PbZnP8 (P4/nmm), temperature: 600, bands: hse06, carriers: holes, doping: 19 by perturbation theory (r²SCAN) -> electronic permittivity, as AMSET was given it 14.6
Er2Ba3O5Cl2 (I4/mmm) by DFT-r2SCAN -> nearest neighbours (Er–O) 2.10 Å, nearest neighbours (Ba–O) 2.73 Å, nearest neighbours (Er–Cl) 2.98 Å
fcc Al (100)/bcc Cr (100) interface by r²SCAN+rVV10 -> work of separation 3.36 J/m², shortest distance across 2.50 Å, contact potential 0.526 eV
GaCo2Ir2Mn2Si (P-4m2), (001) biaxial strain, ε∥ = +1.5%, ε⊥ = 0 by DFT-r2SCAN -> magnetic moment 1.15 μB per atom
Na4NiTeO6 (P-1) by r²SCAN+U -> magnetisation 0.17 T
VInMgCl6(11-20) (P312), 9.5 Å thick film by optB88-vdW -> magnetic moment 0.22 μB per atom
CoRhBaSb2 (I-4m2) by DFT-HSE06 -> density of states within about 0.2 eV of the Fermi level 0.375 states/eV per atom, spin polarisation near the Fermi level 1.53 %, shear modulus (Hill average) 34.46 GPa, Young's modulus (Hill average) 86.39 GPa, elastic constant C11 131.7 GPa, elastic constant C12 31.29 GPa
NiZrSi (P4/nmm) by MACE-MPA-0 (machine-learned potential) -> lowest optical phonon at the zone centre (negative if imaginary) 143.8 cm⁻¹
CuRh4Ge2 (R-3m) by DFT-r2SCAN -> bulk modulus 210 GPa
double perovskite WMgGdNaO6 by r²SCAN and HSE06 (remark: signs depend on the cell's orientation) -> piezoelectric strain coefficient (d14) 0.1 pC/N, piezoelectric strain coefficient (d16) 4.7 pC/N, piezoelectric strain coefficient (d21) 1.3 pC/N, piezoelectric strain coefficient (d22) 1.4 pC/N, piezoelectric strain coefficient (d23) 1.2 pC/N, piezoelectric strain coefficient (d25) -1.6 pC/N
Sn3Sr (R-3m) by DFT-r2SCAN -> unscreened plasma energy of free electrons 3.37 eV, least unscreened plasma energy over polarisations 3.24 eV, lowest plasmon 12.55 eV, plasmonic quality −ε1/ε2 at 633 nm 0.55, sunlight absorbed by an opaque piece 30 %, daylight through a 10 nm film 18 %
Ag2MgGeO4(100) (I-4), 7.5 Å thick film by DFT-HSE06 -> theoretical smallest direct gap 2.098 eV
ThCa2Si8O20 (I422) by DFT-r2SCAN -> rms displacement along one axis at 0 K (Ca) 0.050 Å, rms displacement along one axis at 0 K (Th) 0.027 Å, rms displacement along one axis at 0 K (Si) 0.041 Å, rms displacement along one axis at 0 K (O) 0.063 Å
NaSi2N3 (Cmc21) by MPB, on r²SCAN+rVV10 with the gap of HSE06 -> shortest wavelength at which a waveguide's dispersion is anomalous 566 nm
MgSiAsP (Cc), Si vacancy by r²SCAN with HSE06 band edges (remark: further charges may be stable) -> unpaired electrons (charge +2) 0.00, unpaired electrons (charge +1) 1, unpaired electrons (charge 0) 0.00, unpaired electrons (charge -2) 0.00
TlHg4Y5 (P4/mmm) by Eliashberg theory (on r²SCAN's linear response, with PBEsol's spin-orbit correction) -> Sommerfeld coefficient γ in r2SCAN, with any correction for spin-orbit coupling 24.96 mJ/(mol K²), superconducting temperature by anisotropic Eliashberg theory in r2SCAN, with any correction for spin-orbit coupling 1.0 K, electron-phonon coupling λ 0.55, superconducting temperature by isotropic Eliashberg theory 0.9 K, London penetration depth without defects in r2SCAN, with any correction for spin-orbit coupling 64 nm, coherence length without defects in r2SCAN, with any correction for spin-orbit coupling 481 nm
K2SnN6H12(11-20) (R-3), terminated by H over H, H, N, H, H, 2 N and H, from the bulk band edges by DFT-r2SCAN -> surface electron affinity 1.82 eV
Ti2Co3NiAl6 (I4mm) by DFT (LDA) (remark: doubtful: it includes the strain energy of another functional's geometry) -> energy of mixing from TiNi2Al3 and TiCo2Al3 in the P4/mmm structure 6.712 meV/atom
IrCoTa (C2/m) by DFT-r2SCAN -> electrons per atom (filled shells, Ta 5d) 4.0, band centre from the Fermi level (filled shells, Ta 5d) -3.37 eV, electrons per atom (filled shells, Co 3d) 7.7, band centre from the Fermi level (filled shells, Co 3d) -2.34 eV, electrons per atom (filled shells, Ir 5d) 7.9, band centre from the Fermi level (filled shells, Ir 5d) -3.69 eV
L12 Pt3Cr by PBEsol+SOC -> density of states within about 0.4 eV of the Fermi level 1.108 states/eV per atom, largest spin moment on one atom 2.708 μB, largest orbital moment on one atom, in size 0.147 μB; vs expt.: ordered moment = 2.88 μB (for Cr, polarized neutron diffraction)
TiNdNaO4 (P4/nmm) by DFT-r2SCAN (remark: 4f levels left out) -> gap slope with pressure 23.8 meV/GPa, theoretical gap slope with log volume -2.98 eV, theoretical least direct gap slope with log volume -3.50 eV, hydrostatic bulk modulus 125 GPa
lithium tetrafluoroaurate (C2/c), at T = 300 K by DFT-r2SCAN -> frequency below which heat is carried in 100 nm grains (50%) 46 cm-1, frequency below which heat is carried in 100 nm grains (90%) 217 cm-1
CuLa2LiO2S2 (P-4m2), +0.8% (100) biaxial strain by r²SCAN+D4 -> lowest optical phonon at the zone centre (negative if imaginary) 68.35 cm⁻¹, mean electronic relative permittivity 5.767, long-wavelength refractive index (mean over directions) 2.401
Nb4PdCo2Se12(20-1) (C2/m), terminated by Se over Se and Se by r²SCAN+rVV10 -> work function 5.49 eV
PdFe2Sr3O9 (P-3m1) by r²SCAN+U -> nearest neighbours (Fe–O) 1.91 Å, nearest neighbours (Pd–O) 1.98 Å, nearest neighbours (Sr–O) 2.73 Å
LaBa5O6 (C2/m) by DFT-r2SCAN -> colour CIELAB (L*) 26, colour CIELAB (a*) -5, colour CIELAB (b*) -15, colour CIELAB (C*) 15
SiNBr (P21/c) by rev-vdW-DF2 -> density 3.30 g/cm³, energy above competing phases 56 meV/atom
NiMoW2B3 (Cmcm) by DFT-r2SCAN -> states at Fermi level with spin-orbit coupling 0.30 per eV per atom
RhLa3C4 (C2/m) by DFT-r2SCAN -> elastic constant (C46) 11.3 GPa
rock-salt sodium iodide by r²SCAN+rVV10 -> elastic constant C33 40.9 GPa, elastic constant C44 8.3 GPa, elastic constant C66 8.3 GPa; vs expt.: C44 = 7.33 GPa (single crystal, 300 K)
ZrU2K2S6 (C2/m) by r²SCAN+rVV10 -> plasma frequency 0.66 eV, rms Fermi velocity 2.10 ×10⁵ m/s, resistivity times mean free path 279 ×10⁻¹⁶ Ω m², lowest plasma frequency 0.19 eV, highest plasma frequency 0.83 eV, resistivity times mean free path along best axis 180 ×10⁻¹⁶ Ω m²
ZnEr2Ge4(013) (Amm2) by r²SCAN+rVV10 -> surface energy 1.01 J/m²